SmCuW2O8 (No. 2) by hybrid DFT (HSE06) (remark: 4f levels left out) -> calculated Eg 2.60 eV
zinc aluminum selenide (ZnAl2Se4) (No. 111) by r²SCAN+rVV10 -> calculated Eg 2.71 eV [observed: ZnAl2Se4 (I-4): band gap 3.52 eV (at 13 K, by optical spectroscopy, on a single crystal)]
Ti2Si (I4/mcm) by DFT (PBEsol) -> calculated Eg 0.00 eV
SrCuBiSe3 (No. 11) by revPBE0 -> calculated Eg 2.21 eV
ZrTa4Mo5 (P4/mmm) by DFT (r2SCAN) -> calculated Eg 0.00 eV
TiRhAg (No. 15) by DFT (PBEsol) -> calculated Eg 0.00 eV
PbZn4SSe4 (No. 119) by evGW0@r²SCAN -> calculated Eg 1.48 eV
YPO4·2H2O (C2/c) by r²SCAN+rVV10 -> calculated Eg 6.53 eV
(NH4)2MoF6 (No. 164) by hybrid DFT (HSE06) -> calculated Eg 2.13 eV
Ta2PtSe7 (No. 12) by hybrid DFT (HSE06) -> calculated Eg 0.00 eV
Lu4O (No. 221) by hybrid DFT (HSE06) -> calculated Eg 0.00 eV
KCo2P2 (No. 139) by DFT (PBEsol) -> calculated Eg 0.00 eV